* WMoIrPt (Pmm2, orthorhombic): r2SCAN electronic DOS in a window of about ±0.2 eV centered on the Fermi energy 0.481 states/eV per atom, mean Fermi speed 5.621 10⁵ m/s, shear modulus (VRH average) 185.4 GPa, VRH Young's modulus 468.1 GPa, free-carrier plasma energy averaged over all directions 5.510 eV, directionally averaged resistivity–mean free path product 10.08 10⁻¹⁶ Ω m²
* Co2N3 (P-3m1, trigonal): PBE electronic DOS in a window of about ±0.2 eV centered on the Fermi energy 0.824 states/eV per atom, spin polarisation near the Fermi level 22.74 %, highest spin moment of any atom 0.355 μ_B
* Ba-I, [111] axis strained uniaxially by -2.4%: optB86b-vdW electronic DOS in a window of about ±0.2 eV centered on the Fermi energy 1.226 states/eV per atom, mean Fermi speed 4.046 10⁵ m/s, energy difference ΔE with respect to the unstrained lattice 2.884 meV per atom, uniaxial tensile stress (negative in compression) -0.615 GPa
* (0 0 1)-oriented Ta2C surface (Fd-3m, cubic), 6.6 Å thick: r2SCAN electronic DOS in a window of about ±0.2 eV centered on the Fermi energy 0.641 states/eV per atom
* NbGa3 (I4/mmm, tetragonal), (001) plane strained biaxially by +0.75%: LDA electronic DOS in a window of about ±0.2 eV centered on the Fermi energy 0.157 states/eV per atom, mean Fermi speed 3.503 10⁵ m/s, energy difference ΔE with respect to the unstrained lattice 1.898 meV per atom, mean in-plane stress σ∥ (positive = tensile) 2.655 GPa
* α-Hf: PBEsol electronic DOS in a window of about ±0.2 eV centered on the Fermi energy 0.806 states/eV per atom, mean Fermi speed 3.926 10⁵ m/s, shear modulus (VRH average) 56.65 GPa, VRH Young's modulus 146.0 GPa, second-order elastic constant C11 190.5 GPa, second-order elastic constant C12 75.25 GPa; vs experiment: shear modulus = 54.7 GPa (298 K, ultrasonic interferometry), Young's modulus = 138 GPa (hcp), C11 = 181.1 GPa (single crystal, 300 K), C12 = 74.5 GPa (single crystal)
* hcp Re (P63/mmc), at 7.5 GPa: optB88-vdW electronic DOS in a window of about ±0.2 eV centered on the Fermi energy 0.805 states/eV per atom, free-carrier plasma energy averaged over all directions 7.758 eV, free-carrier plasma energy in the ab plane 7.141 eV, c-axis Drude plasma frequency 8.864 eV, directionally averaged resistivity–mean free path product 5.753 10⁻¹⁶ Ω m², bulk resistivity × MFP, basal plane 6.754 10⁻¹⁶ Ω m²
* TaMo2Pt (P42/mmc, tetragonal): r2SCAN electronic DOS in a window of about ±0.2 eV centered on the Fermi energy 1.083 states/eV per atom
* NbW2CN2 (P-6m2, hexagonal): PBEsol electronic DOS in a window of about ±0.2 eV centered on the Fermi energy 0.293 states/eV per atom, shear modulus (VRH average) 252.3 GPa, VRH Young's modulus 621.4 GPa, second-order elastic constant C11 707.7 GPa, second-order elastic constant C12 203.3 GPa, second-order elastic constant C13 201.8 GPa
* TiRhAl2 (P-6m2, hexagonal): r2SCAN electronic DOS in a window of about ±0.2 eV centered on the Fermi energy 0.741 states/eV per atom, mean Fermi speed 3.625 10⁵ m/s, shear modulus (VRH average) 77.78 GPa, VRH Young's modulus 196.7 GPa, second-order elastic constant C11 208.2 GPa, second-order elastic constant C12 78.18 GPa
* MgCu2Ge (Fm-3m, cubic): PBEsol electronic DOS in a window of about ±0.2 eV centered on the Fermi energy 0.260 states/eV per atom, mean Fermi speed 7.510 10⁵ m/s
* YGa2 (P6/mmm, hexagonal), P = 2 GPa: PBEsol electronic DOS in a window of about ±0.2 eV centered on the Fermi energy 0.421 states/eV per atom, mean Fermi speed 6.274 10⁵ m/s, free-carrier plasma energy averaged over all directions 4.901 eV, free-carrier plasma energy in the ab plane 5.218 eV, c-axis Drude plasma frequency 4.194 eV, directionally averaged resistivity–mean free path product 14.27 10⁻¹⁶ Ω m²
* TaNb2N3 (P-6m2, hexagonal): PBE electronic DOS in a window of about ±0.2 eV centered on the Fermi energy 0.090 states/eV per atom
* Cr2In (I4/mmm, tetragonal): r2SCAN+rVV10 electronic DOS in a window of about ±0.2 eV centered on the Fermi energy 0.778 states/eV per atom, mean Fermi speed 3.422 10⁵ m/s
* alpha-Sn (Fd-3m, cubic), [110] axis strained uniaxially by -0.8%: r2SCAN electronic DOS in a window of about ±0.2 eV centered on the Fermi energy 0.030 states/eV per atom, energy difference ΔE with respect to the unstrained lattice 0.469 meV per atom, uniaxial tensile stress (negative in compression) -0.524 GPa
* TaVC2 (P-3m1, trigonal): r2SCAN electronic DOS in a window of about ±0.2 eV centered on the Fermi energy 0.507 states/eV per atom, mean Fermi speed 3.602 10⁵ m/s, shear modulus (VRH average) 185.3 GPa, VRH Young's modulus 459.8 GPa, second-order elastic constant C11 523.5 GPa, second-order elastic constant C12 111.6 GPa
* RuNiAl2 (Fm-3m, cubic): LDA electronic DOS in a window of about ±0.2 eV centered on the Fermi energy 0.389 states/eV per atom, mean Fermi speed 4.633 10⁵ m/s
* Ti2Fe (I4/mcm, tetragonal): LDA electronic DOS in a window of about ±0.2 eV centered on the Fermi energy 1.085 states/eV per atom
* Ru2Cu (P-3m1, trigonal), with the lattice vectors of Ru2Ir: PBE electronic DOS in a window of about ±0.2 eV centered on the Fermi energy 1.212 states/eV per atom, mean Fermi speed 3.752 10⁵ m/s
* Al (Fm-3m), +1% uniaxial strain along [110]: RPBE electronic DOS in a window of about ±0.2 eV centered on the Fermi energy 0.396 states/eV per atom, mean Fermi speed 14.91 10⁵ m/s, free-carrier plasma energy averaged over all directions 12.37 eV, directionally averaged resistivity–mean free path product 5.077 10⁻¹⁶ Ω m², energy difference ΔE with respect to the unstrained lattice 0.702 meV per atom, uniaxial tensile stress (negative in compression) 1.173 GPa; vs experiment: unstrained Al (Fm-3m): plasma energy = 14.9 eV, product of resistivity and mean free path = 7.6 10⁻¹⁶ Ω m² (single crystal, by Fuchs' model, residual resistivity against thickness)
* (0001)-oriented MoFe3 surface (P63/mmc, hexagonal), 4.0 Å thick: PBEsol electronic DOS in a window of about ±0.2 eV centered on the Fermi energy 1.506 states/eV per atom, spin polarisation near the Fermi level 25.14 %, highest spin moment of any atom 0.299 μ_B
* C54-TiSi2, [010] axis strained uniaxially by -0.75%: PBE electronic DOS in a window of about ±0.2 eV centered on the Fermi energy 0.371 states/eV per atom, energy difference ΔE with respect to the unstrained lattice 0.831 meV per atom, uniaxial tensile stress (negative in compression) -2.360 GPa
* TiNbWAl5 (P4/mmm, tetragonal): PBE electronic DOS in a window of about ±0.2 eV centered on the Fermi energy 0.512 states/eV per atom
* TiMo (Cmme): PBEsol electronic DOS in a window of about ±0.2 eV centered on the Fermi energy 1.390 states/eV per atom, mean Fermi speed 2.960 10⁵ m/s
* Nb2IrCu (Pmm2), on the lattice of Mo2IrCu: RPBE electronic DOS in a window of about ±0.2 eV centered on the Fermi energy 0.753 states/eV per atom, mean Fermi speed 3.742 10⁵ m/s
* NbTiN2 (R3m, rhombohedral): PBE electronic DOS in a window of about ±0.2 eV centered on the Fermi energy 0.589 states/eV per atom, mean Fermi speed 3.893 10⁵ m/s
* NbWMo2 (Cmmm, orthorhombic): r2SCAN electronic DOS in a window of about ±0.2 eV centered on the Fermi energy 0.422 states/eV per atom, mean Fermi speed 7.437 10⁵ m/s, free-carrier plasma energy averaged over all directions 7.235 eV, directionally averaged resistivity–mean free path product 8.702 10⁻¹⁶ Ω m²
* TaRuRhCu (P4mm, tetragonal): rev-vdW-DF2 electronic DOS in a window of about ±0.2 eV centered on the Fermi energy 0.442 states/eV per atom, mean Fermi speed 3.897 10⁵ m/s
* B2 YIr: PBEsol (remark: doubtful: the k-mesh, or the interpolation on it, may be too coarse) electronic DOS in a window of about ±0.2 eV centered on the Fermi energy 0.245 states/eV per atom, mean Fermi speed 2.318 10⁵ m/s
* InAuPdSn (P3m1, trigonal): PBE electronic DOS in a window of about ±0.2 eV centered on the Fermi energy 0.531 states/eV per atom, mean Fermi speed 7.666 10⁵ m/s
* MoSiC2 (P-4m2, tetragonal): r2SCAN electronic DOS in a window of about ±0.2 eV centered on the Fermi energy 0.506 states/eV per atom
* TiVB2 (P4/mmm), on the lattice of TiVC2: r2SCAN electronic DOS in a window of about ±0.2 eV centered on the Fermi energy 0.318 states/eV per atom, mean Fermi speed 6.883 10⁵ m/s